Calculated properties

trigonal cesium hexafluorotitanate (Cs2TiF6) (P-3m1) | AFQMC on the volume (with the RPA's size correction and r²SCAN+rVV10's curve) | V0 (AFQMC) 17.86 Å^3/atom | bulk modulus from auxiliary-field quantum Monte Carlo 33 GPa [expt.: volume 18.59 Å³/atom (295 K, diffraction)]
rhombohedral AlGaO3 (R3c) | AFQMC on the volume (with the RPA's size correction and r²SCAN's curve) | V0 (AFQMC) 9.11 Å^3/atom | bulk modulus from auxiliary-field quantum Monte Carlo 243 GPa